With PBEsol+DMFT at 600 K, paramagnetic, we obtain for NiTa2O6 (P42/mnm) a largest unscreened (instantaneous) local moment along one axis within DMFT of 1.91 Bohr magnetons, a largest long-lived local moment along one axis in paramagnetic DMFT of 1.9 Bohr magnetons and a theoretical energy gap of the paramagnetic state from dynamical mean-field theory of 3.5 eV.

With PBEsol+DMFT at 600 K, paramagnetic, we obtain for barium manganese oxide (BaMn2O3) (#71) a largest unscreened (instantaneous) local moment along one axis within DMFT of 4.83 Bohr magnetons, a largest long-lived local moment along one axis in paramagnetic DMFT of 4.8 Bohr magnetons and a theoretical energy gap of the paramagnetic state from dynamical mean-field theory of 2.7 eV.

With PBEsol+DMFT at 600 K, paramagnetic, we obtain for lithium iron oxide (Li2FeO3) (#2) a largest unscreened (instantaneous) local moment along one axis within DMFT of 3.92 Bohr magnetons and a largest long-lived local moment along one axis in paramagnetic DMFT of 3.8 Bohr magnetons.

With PBEsol+DMFT at 600 K, paramagnetic, we obtain for bismuth cobalt oxide (BiCoO3) (#62) a largest unscreened (instantaneous) local moment along one axis within DMFT of 3.72 Bohr magnetons, a largest long-lived local moment along one axis in paramagnetic DMFT of 3.7 Bohr magnetons and a theoretical energy gap of the paramagnetic state from dynamical mean-field theory of 2.5 eV. When BiCoO3 (tetragonal perovskite, P4mm) is measured, the band gap is 1.7 eV (powder, soft X-ray emission and absorption).